Computed values

Crystal  Space group  Case  Theory  Result  observed
YAuGa  P63/mmc  -  r2SCAN meta-GGA  mass per unit volume 9.46 g/cm^3; energy of cohesion 4.35 eV/atom; density of states at the Fermi energy 0.40 per eV per atom  -
PaCsF$_6$  R$\bar{3}$, rhombohedral  -  r2SCAN+rVV10  mass per unit volume 5.45 g/cm^3; energy relative to the most stable decomposition products -4 meV atom⁻¹; energy of cohesion 5.51 eV/atom  -
Mn$_3$NiN (manganese nickel nitride)  P2$_1$/m, monoclinic  -  r2SCAN+rVV10  mass per unit volume 6.84 g/cm^3; energy of cohesion 4.28 eV/atom; density of states at the Fermi energy 0.48 per eV per atom  -
PdFeKF$_6$  Pmmm, orthorhombic  -  r2SCAN+U  mass per unit volume 3.88 g/cm^3; energy relative to the most stable decomposition products 38 meV atom⁻¹  -
CuSmS$_2$  P2$_1$/c, monoclinic  -  r2SCAN meta-GGA  mass per unit volume 5.96 g/cm^3; energy relative to the most stable decomposition products -31 meV atom⁻¹  -
Ba4Pd11Cd2H2  R-3m  -  r2SCAN meta-GGA  mass per unit volume 8.53 g/cm^3; energy relative to the most stable decomposition products 43 meV atom⁻¹; energy of cohesion 3.67 eV/atom; density of states at the Fermi energy 0.29 per eV per atom  -
Re$_2$Nb  I4/mmm, tetragonal  -  r2SCAN meta-GGA  mass per unit volume 16.33 g/cm^3; energy of cohesion 7.25 eV/atom; density of states at the Fermi energy 0.67 per eV per atom  -
WLiF$_4$  P2/c, monoclinic  -  r2SCAN+U  mass per unit volume 6.31 g/cm^3  -
ZnBaB$_2$O$_5$  C2, monoclinic  -  DFT (PBE)  mass per unit volume 4.09 g/cm^3; energy relative to the most stable decomposition products 9 meV atom⁻¹; energy of cohesion 5.87 eV/atom  -
Pt$_2$Nb  Cmcm, orthorhombic  spin-unpolarized  DFT (PBE)  mass per unit volume 16.45 g/cm^3; energy of cohesion 6.71 eV/atom; density of states at the Fermi energy 0.73 per eV per atom  -
antiperovskite tetracobalt nitride  -  -  r2SCAN meta-GGA  mass per unit volume 8.16 g/cm^3; energy relative to the most stable decomposition products 94 meV atom⁻¹; energy of cohesion 4.65 eV/atom; density of states at the Fermi energy 0.98 per eV per atom  -
ZnPtNa  P4/nmm, tetragonal  -  r2SCAN meta-GGA  mass per unit volume 8.03 g/cm^3; energy of cohesion 3.05 eV/atom; density of states at the Fermi energy 0.26 per eV per atom  -
MnLiAs  P4/nmm, tetragonal  -  DFT (PBE)  mass per unit volume 4.61 g/cm^3; energy relative to the most stable decomposition products -62 meV atom⁻¹; energy of cohesion 3.33 eV/atom  density 4.02 g/cm³ (LiMnP type, measured density)
UNaO$_3$F  R3m, rhombohedral  -  r2SCAN+rVV10  mass per unit volume 7.22 g/cm^3; energy relative to the most stable decomposition products 17 meV atom⁻¹; energy of cohesion 5.92 eV/atom  -
GaSbTe  Pmc21  -  rev-vdW-DF2  mass per unit volume 5.30 g/cm^3; energy relative to the most stable decomposition products 24 meV atom⁻¹  -
GaBaGeH  P3m1, trigonal  -  DFT (PBEsol)  mass per unit volume 5.704 g/cm^3; nearest-neighbor distance averaged over all atoms 2.138 angstrom; cell parameter a 4.306 angstrom; unit-cell parameter c 5.088 angstrom; Ga-site bond distance averaged over the first neighbor shell 1.731 angstrom  a = 4.334, c = 5.189 Å (diffraction)
Ir$_3$Zr$_4$Sc$_2$Y  P4/mbm, tetragonal  -  r2SCAN meta-GGA  mass per unit volume 8.57 g/cm^3; energy relative to the most stable decomposition products 125 meV atom⁻¹; energy of cohesion 6.26 eV/atom; density of states at the Fermi energy 0.97 per eV per atom  -
Tl$_2$Te (thallium(I) telluride)  Immm, orthorhombic  -  r2SCAN meta-GGA  mass per unit volume 7.36 g/cm^3; energy of cohesion 2.42 eV/atom; density of states at the Fermi energy 0.064 per eV per atom  Tl2Te (C2/c): cohesive energy 2.22 eV per atom (heats of formation)
PdCoAs  P4/nmm, tetragonal  -  r2SCAN meta-GGA  mass per unit volume 9.71 g/cm^3; energy of cohesion 4.18 eV/atom; density of states at the Fermi energy 0.188 per eV per atom  -
BaAl$_2$H$_8$ (barium tetrahydroaluminate)  R$\bar{3}$m, rhombohedral  -  r2SCAN meta-GGA  mass per unit volume 2.28 g/cm^3; energy relative to the most stable decomposition products 39 meV atom⁻¹; energy of cohesion 2.80 eV/atom  -
TaHfLuO$_6$  Pc, monoclinic  -  DFT (PBE)  mass per unit volume 9.66 g/cm^3; energy relative to the most stable decomposition products 35 meV atom⁻¹; energy of cohesion 7.42 eV/atom  -
Tl$_2$LaSrAs$_3$  P2$_1$/m, monoclinic  -  r2SCAN+rVV10  mass per unit volume 6.88 g/cm^3; energy relative to the most stable decomposition products 53 meV atom⁻¹; energy of cohesion 3.73 eV/atom; density of states at the Fermi energy 0.01 per eV per atom  -
cubic Laves phase yttrium dialuminide  -  -  r2SCAN meta-GGA  mass per unit volume 3.92 g/cm^3; energy relative to the most stable decomposition products -93 meV atom⁻¹; energy of cohesion 4.35 eV/atom; density of states at the Fermi energy 0.60 per eV per atom  density 3.933 g/cm³ (X-ray density)
PNS  I2$_1$2$_1$2$_1$, orthorhombic  -  r2SCAN+rVV10  mass per unit volume 2.54 g/cm^3; energy relative to the most stable decomposition products 114 meV atom⁻¹; energy of cohesion 4.04 eV/atom  -